Simulation summary

C17H10FN3O2 (P-1), at 1.5 GPa
functional: PET-OMat-S+D3(BJ) (machine-learned potential)
volume: 9.0 Å³/atom
observed: C17H10FN3O2 (P-1) at ambient pressure: volume = 10.26 Å³/atom (293 K, diffraction)

Bi₂STeCl₂ (P3m1), -1% axial strain in the [0001] direction
functional: DSH
calculated band gap: 1.83 eV

La₄MgPd (F-43m)
functional: r²SCAN
electrons outside the atoms per formula unit: 0.03

(110)-oriented AgHg₂InS₄ surface (I-42m), terminated by AgInS₂ over Hg₂S₂, from the bulk band edges
functional: HSE
surface electron affinity: 5.16 eV

TiAuB (P-3m1)
functional: PBEsol+DMFT
largest lasting moment of a d shell in the paramagnet: 0.077 μB
largest instantaneous moment of a d shell: 1.580 μB
mass enhancement of the quasiparticles: 1.109

MgAu₅As (P4/mmm)
functional: MACE-MPA-0 (machine-learned potential)
shear modulus (Hill average): 16.00 GPa
Young's modulus (Hill average): 45.33 GPa
elastic constant C11: 108.8 GPa
elastic constant C12: 78.51 GPa
elastic constant C13: 83.56 GPa
elastic constant C33: 109.7 GPa

La₄AuGa₁₂ (Im-3m)
functional: r²SCAN
absorption of a small sphere in water (400 to 700 nm): 13 μm²/μm³
absorption of a small sphere in water (700 to 1350 nm): 3.2 μm²/μm³

Ga27As25N2 (P1)
functional: r²SCAN
net magnetic moment: 0.00 μB/atom

CaAl2C2 (P-3m1)
functional: MACE-MPA-0 (machine-learned potential)
formation energy: -0.27 eV/atom

strontium pyrotantalate (Cmc2₁), interchange of one Sr atom and one Ta atom, charge: 0
functional: r²SCAN
energy to exchange two nearby atoms: 3.95 eV

K2ScH5 (P4/mmm)
functional: vdW-DF3-opt1
remark: without LO-TO splitting
highest zone-center phonon frequency: 1660 cm-1

SrPd₂Bi₂ (P2₁/m)
functional: r²SCAN+rVV10
interband ε2 (3 eV): 9.0
interband ε2 (5 eV): 7.1